First-principles data

HSE06 hybrid DFT gives triclinic SnZn₂SiAs₃P (space group P1) a volume of 22.8 Å³/atom.
r2SCAN meta-GGA gives monoclinic NpRb₂Cs₃O₆ (space group C2/m) a volume of 22.1 Å³/atom.
r²SCAN+rVV10 gives triclinic CuGe₇As₈Te₂₀ (space group P1) a volume of 27.1 Å³/atom.
r2SCAN meta-GGA gives rhombohedral Fe₃Ti₂Sb₂ (space group R3m) a volume of 15.2 Å³/atom.
r2SCAN meta-GGA gives orthorhombic Al₆Ag₆Y (space group Immm) a volume of 17.3 Å³/atom.
r2SCAN meta-GGA predicts that Sc3CuSi3 (space group C2/m) has a volume of 17.0 Å³/atom.
PET-OMat (a learned potential that was trained on PBE), at its own relaxed structure and not DFT's gives half-Heusler SnPtMn a volume of 20.0 Å³/atom. When it is measured, the volume is 20.48 Å³/atom (diffraction).
r²SCAN+rVV10 gives orthorhombic Cd₂TeSe (space group Pna2₁) a volume of 31.4 Å³/atom.